First-principles data

BiNi4O8 (space group R-3)
functional: r²SCAN+U
bulk modulus: 124 GPa

Hg2ZnS3 (space group Imm2)
functional: r²SCAN+rVV10
bulk modulus: 68 GPa

Hf5 N6 Y1 (space group No. 12)
functional: r2SCAN
bulk modulus: 261 GPa

Ti12NiZn3 (space group P4/mmm)
functional: r2SCAN
bulk modulus: 110 GPa

Al1 Ba1 F6 In1 (space group No. 156)
functional: r2SCAN
bulk modulus: 49 GPa

Hf1 O5 Y2 (space group No. 62)
functional: r2SCAN
bulk modulus: 131 GPa

Ir5 Zr1 (space group No. 10)
functional: MACE-MPA-0 (machine-learned potential)
bulk modulus: 303 GPa

H6 Li4 Ru1 (space group No. 167)
functional: r2SCAN
bulk modulus: 29 GPa

Ga1 H4 Na1 (space group No. 216)
functional: PBEsol
bulk modulus: 15 GPa

Ca1 Ga2 Ni2 (space group No. 139)
functional: PBEsol
bulk modulus: 97 GPa

Cu1 O8 P2 Sb1 (space group No. 11)
functional: r2SCAN
bulk modulus: 40 GPa

Al2 Mg1 Ni1 O6 (space group No. 148)
functional: r2SCAN
bulk modulus: 223 GPa

N2 Ni1 Zr2 (space group No. 139)
functional: r2SCAN
bulk modulus: 240 GPa

C1 N1 Ta1 Ti3 (space group No. 8)
functional: PET-OMat-S (machine-learned potential)
bulk modulus: 165 GPa

Mg2HfIr3 (space group Cmmm)
functional: r2SCAN
bulk modulus: 181 GPa

BaSr4In5 (space group P4/mmm)
functional: r2SCAN
bulk modulus: 26 GPa

Cu3 Ni3 Ti2 (space group No. 155)
functional: r2SCAN
bulk modulus: 179 GPa

Mn4Co8Ge3P (space group I4/mmm)
functional: r2SCAN
bulk modulus: 218 GPa

Y2CuGa3 (space group Cm)
functional: PET-OMAD-S (machine-learned potential)
bulk modulus: 77 GPa

Ca(OH)2 (space group P-3m1)
functional: PBE+D3, Reuss's bound, as under hydrostatic pressure
bulk modulus: 36 GPa
experimental value: bulk modulus = 39.6 GPa (trigonal portlandite (brucite group), single crystal, Brillouin spectroscopy)

cubic BaSnO3 (space group Pm-3m)
functional: r²SCANh
bulk modulus: 165 GPa
experimental value: bulk modulus = 145.87 GPa (ceramic, 298 K, 95% dense, derived from measured E and G)

Ga5 In2 P1 Sb6 (space group No. 160)
functional: PET-OMAD-S (machine-learned potential)
bulk modulus: 47 GPa

Mg2 O12 Pd3 Ti2 (space group No. 12)
functional: r²SCAN+U
bulk modulus: 109 GPa

Eu3 Ge4 Ir4 (space group No. 217)
functional: r2SCAN
bulk modulus: 132 GPa